- tetragonal GeSeTi in No. 129: r2SCAN magnitude of the Ge quadrupole coupling constant 53.1 MHz, position of the highest-frequency peak in the germanium NQR spectrum 8.85 MHz, electric field gradient Vzz at Se -2.55 ×10²¹ V/m², quadrupole asymmetry parameter for selenium 0.00
- monoclinic GaSn₃Sr₂ in No. 8: r2SCAN plasma frequency 2.79 eV, root-mean-square Fermi velocity 5.09 ×10⁵ m/s, product of resistivity and mean free path 34.5 ×10⁻¹⁶ Ω m², minimum plasma frequency 1.22 eV, maximum plasma frequency 3.68 eV, ρλ along the most favorable axis 20.7 ×10⁻¹⁶ Ω m²
- orthorhombic Am₂CePo₃ in No. 71: r²SCAN+rVV10 cerium 5d occupation number per atom 1.9, band center ε_5d − EF of occupied Ce states -3.14 eV, cerium 4f occupation number per atom 1.3, band center ε_4f − EF of occupied Ce states -0.72 eV, americium 6d occupation number per atom 1.7, band center ε_6d − EF of occupied Am states -4.13 eV
- tetragonal Ag₂HgSiTe₄ in No. 121: r²SCANh magnetization M 0.00 μB/atom
- trigonal CuPdSn₂ in No. 164: r2SCAN width of the energy range where the principal components of Re ε differ in sign 0.00 eV, mean imaginary part of the interband dielectric function from 800 to 2500 nm 34
- Ba3Bi2O6 in I4/mmm: r²SCAN + SOC band gap Eg including spin-orbit coupling (r2SCAN) 0.67 eV
- hexagonal Ru (101̄0)/tetragonal BPO₄ (100) interface: r²SCAN+rVV10 shortest interfacial contact distance 2.24 Å, interface dipole 0.87 eV
- orthorhombic In₂LaNi in No. 63: r2SCAN width of the energy range where the principal components of Re ε differ in sign 0.00 eV, mean imaginary part of the interband dielectric function from 800 to 2500 nm 33
- MgMoF5 in C2/c: r²SCAN+U (remark: has imaginary modes; without LO-TO splitting) highest Γ-point phonon frequency 639 cm⁻¹
- tetragonal SeTeZn₂ in No. 115: r²SCAN+rVV10 mean linear CTE at 300 K 8.1 10⁻⁶/K, mean CLTE, 300 K to 1000 K 8.5 10⁻⁶/K, αL (full QHA, 300 K) 8.4 10⁻⁶/K, Gruneisen constant at 300 K 0.90, thermal pressure coefficient at 300 K 1.4 MPa/K, zero-point volume expansion 0.38 % of volume
- hexagonal B₂LaNi₈Sr in No. 191: r2SCAN width of the energy range where the principal components of Re ε differ in sign 0.00 eV, mean imaginary part of the interband dielectric function from 800 to 2500 nm 44
- monoclinic C₈H₁₃ClN₄O₃ in No. 5: r²SCAN+rVV10 electric field gradient Vzz at Cl 4.29 ×10²¹ V/m², quadrupole asymmetry parameter for chlorine 0.75, magnitude of the Cl quadrupole coupling constant 8.48 MHz, position of the highest-frequency peak in the chlorine NQR spectrum 4.62 MHz
- cubic barium iron tantalate in No. 225: r²SCAN+U and HSE06 ν of the strongest IR band 184 cm⁻¹, infrared intensity IIR of the strongest IR-active phonon 10343 km/mol, total infrared intensity 13755 km/mol, frequency of the highest polar LO mode 685 cm⁻¹
- orthorhombic Ag₂K₂SnTe₄ in No. 42: r²SCAN+rVV10 electron mass parallel to the a-axis 0.32 m_0, effective electron mass in the c direction 0.36 m_0, effective mass of electrons along the crystallographic b axis 0.50 m_0
- Sr4CuIn3 in Pmm2: r2SCAN ħω_p (intraband, unscreened) 2.97 eV, smallest principal Drude plasma energy ħω_p 1.17 eV, energy of the lowest plasmon mode 10.03 eV, localised surface plasmon Q factor (−ε1/ε2) for 633 nm light 0.39, solar absorptance at zero transmittance 44 %, luminous transmittance T_lum for a 10 nm thin film 42 %
- trigonal N₂OZr₂ in No. 164: r2SCAN density ρ 6.21 g cm⁻³, E_hull (compound itself excluded from the hull) 117 meV per atom, cohesive energy of the solid 7.04 eV per atom
- monoclinic In₃O₆W in No. 13: r2SCAN (remark: the magnetic order is undecided) magnetization M 0.09 μB/atom
- ScPd5Al4 in P4/mmm: r2SCAN (ρλ)_max (worst transport axis) 13.1 ×10⁻¹⁶ Ω m²
- K2NaLiZn2S4 in C222: PBEsol (remark: without LO-TO splitting) highest Γ-point phonon frequency 445 cm⁻¹
- tetragonal AuPdSn₄ in No. 123: r2SCAN bulk modulus K 80 GPa
- monoclinic zinc pyroarsenate in No. 15: r2SCAN hole self-trapping energy 0.41 eV, ε_STH − ε_VBM 2.09 eV
- rhombohedral AuBa₃NaO₆ in No. 167: HSE06 calculated smallest direct gap 3.56 eV, calculated band gap including spin-orbit coupling 3.59 eV, calculated direct band gap with SOC 3.59 eV
- zinc-blende GaAs in F-43m: PBEsol (remark: without LO-TO splitting) highest Γ-point phonon frequency 263 cm⁻¹; vs experiment: highest zone-centre phonon 267.5 cm⁻¹ (zone-centre TO phonon)
- FeTaO4 in Pna21: r²SCAN+U calculated smallest direct gap 2.84 eV, calculated band gap including spin-orbit coupling 2.75 eV